r2SCAN meta-GGA run on FH4Na4Rh in I4/m finished: mean atomic volume = 14.1 A^3/atom
LDA+U run on cubic perovskite strontium ferrate(IV) in Pm-3m finished: density of states N(E) averaged over approximately EF ± 0.4 eV = 0.198 states/eV per atom, electron spin polarization in an energy window around EF = 34.28 %, maximum local spin moment = 3.644 Bohr magnetons [experimental value: ordered moment = 2.96 μB (cubic perovskite, single crystal, for Fe, 2 K, single-crystal neutron diffraction)]
r2SCAN+rVV10 run on selenium(IV) oxide in P212121, (001) surface, top layer O, then Se finished: surface formation energy = 0.46 J m⁻²
HISS+SOC run on AuCuIn2Te4 (gold copper indium telluride) in I-4 finished: calculated lowest direct bandgap = 0.718 eV, directionally averaged hole effective mass (harmonic mean) = 0.117 m0
PBEsol+D3(BJ) run on Ca2OS in R-3m finished: directionally averaged hole effective mass (harmonic mean) = 0.596 m0
r2SCAN meta-GGA run on PuRh3C (plutonium rhodium carbide) in Pm-3m finished: magnetic polarization J = 0.78 T
r2SCAN meta-GGA run on intermetallic Sc2Zr3Al3 in Pm finished: elastic constant C44 = 56.9 GPa, elastic constant C55 = 35.3 GPa, elastic constant C66 = 40.8 GPa, elastic constant C15 = 0.1 GPa, elastic constant C25 = 22.1 GPa, elastic constant C35 = -22.8 GPa
DFT (PBEsol) run on Heusler Pd2SnTi, Pt on the Pd site (Pt_Pd), 1/16 substitution finished: energy of substitution = -0.11 eV
r2SCAN meta-GGA run on intermetallic Ca2LaAu3 in P4/mmm finished: plasma energy = 5.02 eV, rms band velocity at the Fermi level = 6.25 ×10⁵ m/s, ρλ = 13.0 ×10⁻¹⁶ Ω m², lowest free-carrier plasma energy = 4.52 eV, ωp,max = 5.26 eV, resistivity–mean free path product along the best axis = 11.7 ×10⁻¹⁶ Ω m²
r2SCAN meta-GGA run on Ni3AuGe6 in R-3m finished: L* (CIELAB colour) = 82, a* (CIELAB colour) = -2, CIELAB b* (+ yellow, − blue) = 1, C* value in CIELAB color space = 2
r2SCAN+rVV10 run on C6H6AgLiN4 in P21/c finished: n(H 1s) per atom summed over filled states = 0.6, barycentre of the filled part of the H 1s band referenced to the valence band edge Ev = -5.69 eV
r2SCAN + SOC run on Ag2BiScSe4 (silver bismuth scandium selenide) in P2/m, conduction electrons (remark: The undoped crystal's own electrons and holes change the coefficient by 10 μV/K or more up to 10¹⁸ per cm³ at 600 K and up to 10¹⁹ at 900 K, and the second set's often at heavier doping and lower temperature too. Those values hang on the gap, and on giving electrons and holes the same relaxation time. r2SCAN usually makes a gap too narrow. HSE06 gives these bands a gap of 0.70 eV) finished: Seebeck coefficient α for a doping density of 1e+18/cm³ at 300 K = -410 μV/K, Seebeck coefficient α for a doping density of 1e+19/cm³ at 300 K = -241 μV/K, Seebeck coefficient α for a doping density of 1e+20/cm³ at 300 K = -138 μV/K, Seebeck coefficient α for a doping density of 1e+21/cm³ at 300 K = -43 μV/K
r2SCAN meta-GGA run on intermetallic Ta6MnRu in I4/mmm finished: density of states at the Fermi level = 0.49 per eV per atom
r2SCAN meta-GGA run on BaSrZnGe (barium strontium zinc germanide) in F-43m finished: E_f = -0.43 eV atom⁻¹
r2SCAN+U shifted to the HSE06 gap run on Li3MnAl2O6 (lithium manganese aluminum oxide) in P-1 finished: long-wavelength refractive index = 1.75, ion-clamped dielectric constant = 3.06, n(589 nm) = 1.79, long-wavelength refractive-index anisotropy = 0.131, birefringence at 589 nm = 0.147, Abbe number Vd = 28
r2SCAN+rVV10 with HSE06 band edges run on I4/mcm Ba3SiO5(110) on P-4m2 InGaSb2(100) [zincblende (110)] finished: Ev(Ba3SiO5) - Ev(InGaSb2) = -2.59 eV, Ec(Ba3SiO5) - Ec(InGaSb2) = 2.24 eV
DD-RSH-CAM run on magnesium orthogermanate in Fd-3m, interstitial H atom (H_i) finished: ε(+1/-1) − Ev = 5.92 eV, Ec − ε(+1/-1) = 1.29 eV
r2SCAN meta-GGA run on ordered CaGe0.5Si0.5 in P21/m finished: imaginary part of the interband dielectric function at 3 eV = 13, imaginary part of the interband dielectric function at 5 eV = 7.2
r2SCAN+rVV10 run on K2SSeTl in P21/m finished: average partial charge on potassium by Bader partitioning = 0.81 e, average partial charge on thallium by Bader partitioning = 0.48 e, average partial charge on selenium by Bader partitioning = -0.88 e, average partial charge on sulfur by Bader partitioning = -1.22 e
r2SCAN meta-GGA run on Sc6AgC4 in Cmcm finished: Vzz(Ag) = 11.3 ×10²¹ V/m², ηQ(Ag) = 0.66
r2SCAN + SOC run on Sr3Ga3Ge2TaO14 in P321, electrons finished: max. power factor/τ (T = 300 K) = 2.8 ×10¹⁰ W/(m K² s), max. power factor/τ (T = 600 K) = 7.6 ×10¹⁰ W/(m K² s), max. power factor/τ (T = 900 K) = 13 ×10¹⁰ W/(m K² s)
r2SCAN meta-GGA run on Be4Ga2Ge2Si3Th5 in P-6m2 finished: magnetic moment per atom = 0.00 μB/atom
r2SCAN+D3(BJ) run on CaPS3 in R-3, isolated sheet, thickness of 4 layers finished: E_vac − E_CBM = 3.94 eV
r2SCAN meta-GGA run on InGa2AlS6 in C2/c finished: electron effective mass along a direction 7° from [100] = 0.22 m0, effective mass of electrons along the crystallographic b axis = 0.24 m0, me* (7° from c*) = 0.27 m0
r2SCAN meta-GGA run on Ti2Ru3Al in P4/mmm, +2.4% biaxial strain in the (001) plane finished: softest optical mode frequency at q = 0 (negative if unstable) = 107.1 cm⁻¹
DFT (PBEsol) run on La4Ti3O12 in R-3, -1% biaxial strain in the (11-20) plane finished: CBM effective mass = 1.43 m0
r2SCAN meta-GGA run on Mg2MnTi3S8 (magnesium manganese titanium sulfide) in R-3m, (0001) surface, top layer half a plane of Mn, then Mg finished: mean in-plane tensile surface stress = 1.2 N/m
r2SCAN meta-GGA run on W4Al11 in P-1 finished: mean Bader atomic volume of tungsten = 33.8 Å3, mean Bader atomic volume of aluminum = 9.2 Å3
r2SCAN meta-GGA run on B2BaO6Y in R-3 finished: n(Ba 5p) per atom summed over filled states = 5.9, EF-referenced center of mass of the occupied Ba 5p partial DOS = -10.64 eV, n(Y 4d) per atom summed over filled states = 1.2, EF-referenced center of mass of the occupied Y 4d partial DOS = -3.21 eV, n(B 2p) per atom summed over filled states = 1.0, EF-referenced center of mass of the occupied B 2p partial DOS = -4.11 eV
r2SCAN+U run on Na4CoPoO6 in P2/c finished: convex hull distance ΔE_hull = 24 meV per atom, D_calc = 5.22 g cm⁻³, energy of formation including the spin-orbit interaction = -1.481 eV atom⁻¹
r2SCAN meta-GGA run on Cu2MgS3SeSi in Cm finished: n (E ∥ b) = 2.472, refractive index with the optical electric field at polar angle 80° from the z-axis and azimuthal angle 180° from the x-axis = 2.488, refractive index with the optical electric field at polar angle 10° from the z-axis and azimuthal angle 0° from the x-axis = 2.581
evGW0@r2SCAN run on ordered In0.8Al0.2Sb in I-4 finished: calculated bandgap = 0.71 eV